1. KTlCl2 (space group #123): r2SCAN+rVV10 calculated density 4.16 g/cm3, signed distance to the hull of all other phases (positive above) 19 meV per atom, atomization energy per atom 3.21 eV atom⁻¹
2. YGa2 (space group #191), under an applied pressure of 4 GPa: r²SCAN unit-cell edge length a 4.125 angstrom, lattice parameter c 4.050 angstrom, calculated density 6.353 g/cm3, avg. NN distance rNN 2.630 angstrom, minimum first-shell coordination distance d_min of Ga 2.382 angstrom, first-shell Ga bond distance (max.) 2.382 angstrom; vs observed: YGa2 (P6/mmm) at ambient pressure: a = 4.197, c = 4.094 Å (polycrystal, powder X-ray diffraction)
3. ThSnS (space group #129): r²SCAN line resistivity at 8 nm linewidth and 300 K (square cross-section, r2SCAN) 31.7 uOhm cm
4. CdI2-type HfS2, [1-100] axis strained by +2%, remaining dimensions unchanged: HSE06@PBE calculated bandgap 1.8 eV; vs observed: unstrained HfS2 (P-3m1): band gap 1.9 eV